DFT results

Crystal  Space group  System  Theory  Remark  Result  observed
MnAuS$_2$ (manganese gold sulfide)  R-3m  -  HSE06 hybrid DFT  -  calculated band gap 0.00 eV  -
PbUSiO$_6$·H$_2$O  P2$_1$/c  -  HSE06 hybrid DFT  -  calculated band gap 3.58 eV  -
Lu$_5$GaS$_9$ (lutetium gallium sulfide)  P-1  antisite S on the Ga sublattice (S$_\text{Ga}$)  HSE06 hybrid DFT  further charges may be stable  transition level above valence band (+3/+1) 0.39 eV; transition level below conduction band (+3/+1) 2.36 eV; transition level above valence band (+1/0) 1.15 eV; transition level below conduction band (+1/0) 1.61 eV; transition level above valence band (0/-1) 1.31 eV; transition level below conduction band (0/-1) 1.44 eV  -
Hf$_2$N$_2$Se  P6$_3$/mmc  (0001)-plane biaxial strain: +1.5%, cell clamped out of plane  LMBJ  -  calculated smallest direct gap 2.639 eV  -
ordered TiGe$_{1.5}$Si$_{0.5}$  Pmma  at T = 600 K  r2SCAN meta-GGA  -  cubic forces at classical thermal displacements percent of harmonic 22; four phonon percent of heat carrying phonons scattering 8; tunnelling percent of conductivity 4  -
CaMg9Al3  C2/m  -  r2SCAN meta-GGA  -  bulk modulus 45 GPa  -
ordered Mg$_{0.2}$Cd$_{0.8}$S  R3m  conduction electrons  r2SCAN with spin–orbit coupling  -  highest power factor over relaxation time (300 K) 1.7 ×10¹⁰ W/(m K² s); highest power factor over relaxation time (600 K) 4.6 ×10¹⁰ W/(m K² s); highest power factor over relaxation time (900 K) 7.7 ×10¹⁰ W/(m K² s)  -
Cu$_2$ZrIn intermetallic  Fm-3m  -  linear response in r2SCAN  -  electron-phonon coupling λ 0.32  -
Ca3As2P  P-62m  holes  HSE06 with spin–orbit coupling  -  highest power factor over relaxation time (with a coefficient of at least 100 microvolt per K, 300 K) 3.0 ×10¹⁰ W/(m K² s); highest power factor over relaxation time (with a coefficient of at least 100 microvolt per K, 600 K) 13 ×10¹⁰ W/(m K² s)  -
LiSrBr$_3$ (lithium strontium bromide)  C2/c  -  r2SCAN+rVV10 shifted to the HSE06 gap  -  refractive index at long wavelengths 1.75; electronic permittivity 3.08; refractive index at 589 nm 1.78; birefringence at long wavelengths 0.023; birefringence at 589 nm 0.025; Abbe number 36  -
MoO$_3$ (molybdenum trioxide)  P6$_3$  (10-10)-plane biaxial strain: +2.4%, cell clamped out of plane  HSE06 hybrid DFT  -  calculated smallest direct gap 3.841 eV  MoO3 (orthorhombic alpha-MoO3, Pnma): smallest direct gap = 3.2 eV (nanostructure, diffuse reflectance spectroscopy)
film of C(110) [Fd-3m] on SrZn$_2$P$_2$(0001) [P-3m1]  -  -  r2SCAN+rVV10 with HSE06 band edges  -  valence offset (film less substrate) -0.70 eV; conduction offset (film less substrate) 3.16 eV  -
copper zinc germanium sulfide (001) with a NdPt2(100) overlayer  -  -  r2SCAN+rVV10  -  shortest distance across 2.48 Å; interface dipole -1.25 eV  -
LuNi$_2$Si$_2$ (lutetium nickel silicide)  I4/mmm  -  r2SCAN meta-GGA  -  elastic constant (C11) 249 GPa; elastic constant (C12) 76.4 GPa; elastic constant (C13) 118 GPa; elastic constant (C33) 255 GPa; elastic constant (C44) 89.6 GPa; elastic constant (C66) 57.2 GPa  -
MoGe2  Pnma  -  r2SCAN meta-GGA  -  bulk modulus 172 GPa  -
C$_6$N$_3$S$_2$F$_8$  P-1  -  r2SCAN+rVV10 shifted to the HSE06 gap  -  calculated onset above band gap 0.00 eV; onset of direct absorption at 10 per μm 1.37 eV; direct absorption at 589 nm 0.00 per μm; efficiency of an ideal solar cell 0.5 μm thick by direct absorption 20.3 %  -
Y$_2$CrB$_6$ (yttrium chromium boride)  Pbam  (130) surface  r2SCAN meta-GGA  -  work function 3.51 eV  -
Hf$_2$FeAl$_3$ intermetallic  R-3m  -  r2SCAN meta-GGA  -  plasma frequency 3.90 eV; rms Fermi velocity 3.83 ×10⁵ m/s; resistivity times mean free path 13.2 ×10⁻¹⁶ Ω m²; lowest plasma frequency 3.50 eV; highest plasma frequency 4.58 eV; resistivity times mean free path along best axis 9.56 ×10⁻¹⁶ Ω m²  -
LuBiO$_4$ (lutetium bismuth oxide)  I4$_1$/amd  -  MS-PBEl  -  energy of formation -1.74 eV per atom  -
Pd$_8$Ge$_2$P  C2/m  -  r2SCAN meta-GGA  -  bulk modulus 166 GPa  -
Ca$_2$AuZn$_6$ intermetallic  P-3m1  -  r2SCAN meta-GGA  -  states at the Fermi level 0.48 per eV per atom  -
FeZnPb$_2$O$_6$ (iron zinc lead oxide)  R3  -  GGA-PBEsol  -  net moment 0.41 μB per atom  -
Ba$_2$CaMg$_3$F$_{12}$ (barium calcium magnesium fluoride)  R-3m  -  r2SCAN meta-GGA  -  calculated band gap 7.60 eV  -
Sc$_2$HfN (scandium hafnium nitride)  Immm  (001) plane strained biaxially by +2.4%  DFT-LDA  -  density of states within about 0.2 eV of the Fermi level 0.910 states/eV per atom; mean Fermi velocity 2.589 10⁵ m/s  -
Ca$_3$O$_6$As  Cmc2$_1$  -  r2SCAN meta-GGA  -  nearest neighbours (As–O) 1.69 Å; nearest neighbours (Ca–O) 2.22 Å  -
SrBi$_2$Se$_4$ (strontium bismuth selenide)  Cmcm  -  r2SCAN+rVV10  -  mean Bader basin volume (Sr) 20.1 Å³; mean Bader basin volume (Bi) 23.4 Å³; mean Bader basin volume (Se) 34.5 Å³  -
Cd5S3Se2  I-4m2  -  GGA-PBEsol  without LO-TO splitting  top optical phonon 278 cm⁻¹  -
RhSbP  P21/c  -  r2SCAN meta-GGA  -  electron mass (at 20° from c) 0.40 m_e; electron mass (along b) 0.83 m_e; electron mass (at 20° from the normal to the bc plane) 1.5 m_e  -
ZrCuGa2  Cmcm  -  r2SCAN meta-GGA  -  elastic constant (C11) 221 GPa; elastic constant (C12) 71.4 GPa; elastic constant (C13) 116 GPa; elastic constant (C22) 205 GPa; elastic constant (C23) 56.1 GPa; elastic constant (C33) 223 GPa  -
Pd$_2$Cu$_2$P (palladium copper phosphide)  Ccc2  -  r2SCAN meta-GGA  -  reflectance (450 nm) 47 %; reflectance (550 nm) 47 %; reflectance (633 nm) 47 %; reflectance (650 nm) 47 %  -
ordered YPd$_2$Ge$_{0.5}$Si$_{1.5}$  P-4m2  -  r2SCAN meta-GGA  -  shear modulus 38.7 GPa; Young's modulus 106 GPa; Poisson ratio 0.37; density 7.25 g/cm³; hydrostatic bulk modulus 136 GPa  -
Y$_8$Ge$_3$Te$_3$Se  R-3m  -  r2SCAN+rVV10  -  volume 28.1 Å³ per atom  -